First-principles data

formula  symmetry  case  theory  remark  result  experiment
monoclinic CdC₄N₂H₄Cl₂  No. 12  holes  r2SCAN+SOC  -  maximum power factor per unit relaxation time (PF/τ) at 300 K 14 ×10¹⁰ W/(m K² s); maximum power factor per unit relaxation time (PF/τ) at 600 K 36 ×10¹⁰ W/(m K² s); maximum power factor per unit relaxation time (PF/τ) at 900 K 48 ×10¹⁰ W/(m K² s)  -
orthorhombic osmium diboride  No. 59  +2% biaxial strain in the (001) plane  HSEsol  -  calculated electronic band gap 0.00 eV  unstrained OsB2 (Pmmn): band gap 0 eV (a metal, no gap)
PdSi3 on amorphous ZrO2  -  -  r2SCAN  a learned potential made the glass  work function of the metal surface exposed by separating the interface 4.700 eV; work per unit area to separate the interface without relaxation 1.831 J/m2  -
rhombohedral LiAgHg₂Br₆  No. 148  -  r2SCAN+rVV10  -  highest NQR transition frequency for Br 132 MHz  -
InSn2Bi  R3m  -  r2SCAN+rVV10  -  interband contribution to ε2 at 3 eV 10; interband contribution to ε2 at 5 eV 3.2  -
rock-salt BaO  Fm-3m  -  AM05  -  ωTO(Γ) 62.2 1/cm  zone-centre TO phonon 155 cm⁻¹ (rocksalt)
orthorhombic LaTaO₄ (lanthanum tantalate)  No. 33  -  HSEsol  -  average volume per atom 13.4 Å³ per atom  LaTaO4 (Cmc21): volume 13.72 Å³/atom (diffraction)
rhombohedral NiAuS₂  No. 166  -  r2SCAN  -  ⟨ε2^inter⟩ (800–2500 nm) 14  -
olivine-type NaYGeO₄  -  electrons  HSE06+SOC  -  Seebeck coefficient at 600 K and a carrier concentration of 1e+18 cm⁻³ -481 uV/K; Seebeck coefficient at 600 K and a carrier concentration of 1e+19 cm⁻³ -286 uV/K; Seebeck coefficient at 600 K and a carrier concentration of 1e+20 cm⁻³ -116 uV/K  -
LaNiAl4Ge2  R-3m  +2% biaxial strain in the (0001) plane, other dimensions held  PBEsol  -  softest optical mode frequency at q = 0 (negative if unstable) 73.98 1/cm  -
tetragonal Cd₄Te₂SeS  No. 121  (110) surface, terminated by Cd₂SeS over Cd₂Te₂, from the bulk band edges  r2SCAN+rVV10  -  surface electron affinity χ 4.67 eV  -
rhombohedral Y₃S₂  No. 166  -  r2SCAN  -  total magnetic moment per atom 0.23 Bohr magnetons per atom  -
monoclinic KPb₂CeSe₄  No. 10  -  r2SCAN+rVV10 shifted to the HSE06 gap  -  calculated energy difference ΔE (absorption onset minus band gap) 0.66 eV; direct-transition absorption onset at α = 10 × 10⁴ cm⁻¹ 3.30 eV; direct absorption coefficient at 589 nm 0.012 per μm; photovoltaic efficiency limit of a 0.5 μm film from direct optical transitions 9.0 %  -
monoclinic Ba₃CuSn₃  No. 12  -  r2SCAN  -  ρλ along the worst axis 212 ×10⁻¹⁶ Ω m²  -
LaPtGa2Al  Imm2  (100) surface, 12.8 Å film  r2SCAN+SOC  doubtful: it includes the strain energy of another functional's geometry  specific surface energy 1.34 J/m2  -
orthorhombic Sc₃PtGa₂AlGe₂  No. 38  -  r2SCAN  -  Al quadrupolar coupling constant CQ (absolute value) 8.10 MHz; highest NQR transition frequency for Al 2.34 MHz; Vzz at the Ge nucleus -8.70 ×10²¹ V/m²; asymmetry parameter η of the Ge EFG tensor 0.39; Ge quadrupolar coupling constant CQ (absolute value) 41.2 MHz; highest NQR transition frequency for Ge 6.79 MHz  -
ZnVAlO₄  No. 141  random alloy  r2SCAN+U  -  average volume per atom 10.0 Å³ per atom  -
LaP (100) (Fm3̄m)/GaSb (100) (F4̄3m) heterojunction  -  -  r2SCAN+rVV10 with HSE06 band edges  -  valence band offset Ev(LaP) − Ev(GaSb) -0.72 eV; conduction band offset Ec(LaP) − Ec(GaSb) -1.26 eV  -
triclinic C₁₄H₉ClN₄O₅S  No. 2  -  r2SCAN+rVV10  -  calculated smallest valence-to-conduction band separation at the same k-point 1.69 eV  -
trigonal Fe₂Rh₃Si  No. 164  double counting: fixed, bands: r2scan, kelvin: 600  r2SCAN+DMFT at 600 K with a fixed double counting  -  magnetic-ion share of the DMFT DOS at the gap edge where that share is smaller (0 if gapless or if a wide band sets the gap) 0.00 %; DMFT lasting moment m averaged over the Fe sites 2.80 μB  -
In2AsP  I-42d  -  r2SCAN+rVV10  -  per-atom electron population of the occupied In(5s) states 1.0; barycentre of the filled part of the In 5s band referenced to the valence band edge Ev -5.96 eV; per-atom electron population of the occupied In(5p) states 1.7; per-atom electron population of the occupied As(4s) states 1.5; barycentre of the filled part of the As 4s band referenced to the valence band edge Ev -10.54 eV; per-atom electron population of the occupied As(4p) states 3.8  -
tetragonal MgCd₃Si₄P₈  No. 81  -  HSEsol  -  calculated electronic band gap 1.90 eV  -
Mn2FeB2  Cmmm  -  r2SCAN  -  Mn 3d PDOS at EF (states/eV/Mn atom) 0.57; Fe 3d PDOS at EF (states/eV/Fe atom) 0.61; B 2p PDOS at EF (states/eV/B atom) 0.11  -
type-I clathrate Ba₄Si₂₃  -  dilute C-for-Si substitution  r2SCAN  with a chemical potential of 0.0 eV for the replaced atom  enthalpy of dissolution of the solute from its elemental form 0.90 eV  -